Simulation summary

Task: estimate the HSE03 result for Hf₂RuPdAs₂ (I4̄2d).
Answer: calculated lowest direct bandgap 0.765 eV

Q: What does HSE06 give for BaNiO₃ (P6₃mc) (+2% (101̄0) biaxial strain, out-of-plane dimension fixed)?
A: The calculated lowest direct bandgap is 3.179 eV.

Task: estimate the evGW0@r2SCAN result for NaHCl₂ (Pnnm) (+4.5% axial strain along [010] at fixed cross-section).
Answer: calculated lowest direct bandgap 8.835 eV

Task: estimate the GW (G0W0 from PBEsol) result for Mg₅SSeTe₃ (R3m).
Answer: calculated lowest direct bandgap 2.808 eV

Q: What does HISS give for ordered CdSe₀.₅Te₀.₅ (P3m1)?
A: The calculated lowest direct bandgap is 1.406 eV, the G_Hill is 16.34 GPa, the isotropic Young's modulus in the Voigt–Reuss–Hill (VRH) scheme is 43.99 GPa, the C11 is 70.32 GPa, the C12 is 38.49 GPa and the C13 is 32.30 GPa.

Task: estimate the SCAN0 result for Ga₂AlNP₂ (I4̄m2) ((001) plane strained biaxially by -3.6%).
Answer: calculated lowest direct bandgap 2.056 eV

Task: estimate the HSE06 result for MgCdHg2Se4 (P3m1).
Answer: calculated lowest direct bandgap 0.588 eV

Q: What does HSE06 give for AlAu3O6 (P-1)?
A: The calculated lowest direct bandgap is 2.628 eV.

Task: estimate the LDA result for Ba₄Ge₃O₁₀ (I4/mmm) (+1.5% axial strain along [110] at fixed cross-section).
Answer: calculated lowest direct bandgap 0.685 eV

Task: estimate the LDA result for CaSnO₂S (P4mm).
Answer: calculated lowest direct bandgap 0.512 eV

Q: What does HSE06 give for Ca₃Mg₂Cu₂As₄ (P3̄m1)?
A: The calculated lowest direct bandgap is 1.464 eV and the directionally averaged hole effective mass (harmonic mean) is 0.177 m₀.

Q: What does mBEEF give for Ag₂AuTlTiSe₄ (P4̄2m)?
A: The calculated lowest direct bandgap is 1.662 eV.

Task: estimate the LDA result for Na2Li2TiS2O2 (C2/m) (remark: doubtful: the gap is so narrow that the bands may be crossed or inverted).
Answer: calculated lowest direct bandgap 0.136 eV

Q: What does evGW@r2SCAN give for Ruddlesden-Popper Ba₄Zr₃S₁₀ (I4/mmm)?
A: The calculated lowest direct bandgap is 1.919 eV.

Q: What does non-SCC DFTB+LJ (tight binding) give for MoS₃ (Pnma)?
A: The calculated lowest direct bandgap is 4.033 eV.

Task: estimate the GW (G0W0 from r2SCAN) result for Zn₅OTe₄ (I4̄).
Answer: calculated lowest direct bandgap 1.625 eV and median ħω of optical transitions 5.303 eV

Q: What does r2SCAN give for Ra₂MgF₆ (I4/mmm) (keeping the Ba₂MgF₆ lattice)?
A: The calculated lowest direct bandgap is 7.703 eV.

Q: What does DD-PBE0 give for La₂Zr₂O₇ (C2/m)?
A: The calculated lowest direct bandgap is 6.559 eV.

Task: estimate the HSE06 result for CaBiAsO6 (P312).
Answer: calculated lowest direct bandgap 3.423 eV

Q: What does DSH give for 1T-PtS₂ (P3̄m1) ((101̄0) plane strained biaxially by +3%)?
A: The calculated lowest direct bandgap is 1.508 eV.

Task: estimate the r2SCAN+rVV10 result for Li₂BaSiO₄ (I4̄2m).
Answer: calculated lowest direct bandgap 5.413 eV

Q: What does HSE06 give for a SrSeO₃(100) slab (P2₁/m) (film 8.4 angstroms in thickness)?
A: The calculated lowest direct bandgap is 5.353 eV.

Task: estimate the HISS result for a ScCoP(010) slab (Pnma) (film 7.4 angstroms in thickness).
Answer: calculated lowest direct bandgap 0.743 eV

Task: estimate the LDA result for an AcBr₂I(110) slab (Cmcm) (film 8.9 angstroms in thickness).
Answer: calculated lowest direct bandgap 2.841 eV

Task: estimate the HSE06 result for KAlSe₂ (I4/mcm) (+2.4% (001) biaxial strain, out-of-plane dimension fixed).
Answer: calculated lowest direct bandgap 3.870 eV, median ħω of optical transitions 7.209 eV, strain energy E_s 4.643 meV per atom and ⟨σ_∥⟩ (tension positive) 1.127 GPa

Q: What does HSE06 give for Pb4HgSe5 (R-3m)?
A: The calculated lowest direct bandgap is 0.842 eV.

When unstrained LaZnPO (P4/nmm) is measured, the band gap is 1.5 eV (approximate).
Task: estimate the PBEsol result for LaZnPO (R3̄m) (under uniaxial strain of -3% in the [112̄0] direction).
Answer: calculated lowest direct bandgap 1.100 eV

Task: estimate the DD-RSH-CAM result for Ag₂InBiCl₆ (R3).
Answer: calculated lowest direct bandgap 4.585 eV

Q: What does HSE06 give for Al4AsP3 (Pmm2)?
A: The calculated lowest direct bandgap is 2.125 eV.

Q: What does r2SCAN give for ordered CaS₀.₂₅Se₀.₇₅ (P4/mmm) (keeping the Sr₄SSe₃ lattice)?
A: The calculated lowest direct bandgap is 2.851 eV.

In the lab, Li0.5Ag0.5GaSe2 (alloy, I-42d) shows a band gap of 2.2 eV.
Q: What does HSE06 give for LiAgGa₂Se₄ (I4̄2m)?
A: The calculated lowest direct bandgap is 1.714 eV.

Q: What does HSE06 give for SrSnSSe (Pmm2)?
A: The calculated lowest direct bandgap is 0.666 eV.